Simulation summary

crystal  space group  case  functional  remark  theoretical bandgap energy [eV]  measured
ZnC4N2H4I2  P21/m  -  hybrid DFT (HSE06)  -  2.70  -
Zr₃TiN₄  Cmmm, no. 65  -  DFT (r2SCAN)  -  0.00  -
ZrCoAl₅  P4/mmm, no. 123  -  r2SCAN+rVV10  -  0.00  -
CuAsSe  Pnma, no. 62  -  LAK  -  0.00  -
Tl₃Cu₂F₇  I4/mmm, no. 139  -  r2SCAN+U  -  1.97  -
apatite Ca₅(PO₄)₃F  -  -  hybrid DFT (HSE06)  -  7.48  -
rhombohedral GeSe  R3m  -  hybrid DFT (HSE06)  -  0.69  GeSe (orthorhombic): band gap = 1.2 eV (approximate value)
Sr₃FeNb₂O₉  P1̄, no. 2  -  r2SCAN+U  -  1.25  -
CuSnCl3  Pm  -  evGW0@r2SCAN  -  3.21  -
Na2BaSiTe4  I-42m  -  DFT-PBEsol  -  0.96  -
AuCuAl2O4  P-6m2  -  SCAN0  -  3.15  -
CdSiP₂  I4̄2d, no. 122  at the r2SCAN geometry  PBEsol with ACBN0's U's  -  1.97  band gap = 2.2 eV (chalcopyrite, 0 K)
SrEuGe₂N₄  I4̄, no. 82  -  hybrid DFT (HSE06)  -  2.52  -
Cu₂MgSiO₄  C2/m, no. 12  -  PBE0  -  3.53  -
Ca₃C₃Se  P1, no. 1  -  hybrid DFT (HSE06)  -  1.40  -
enargite-type Cu₃PSe₄  -  under uniaxial strain of +1% in the [100] direction  GW (G0W0@r2SCAN)  doubtful: the result may owe much to the strain of another method's geometry  0.62  unstrained Cu3PSe4 (Pmn21): band gap = 1.4 eV (powder, 295 K, diffuse reflectance)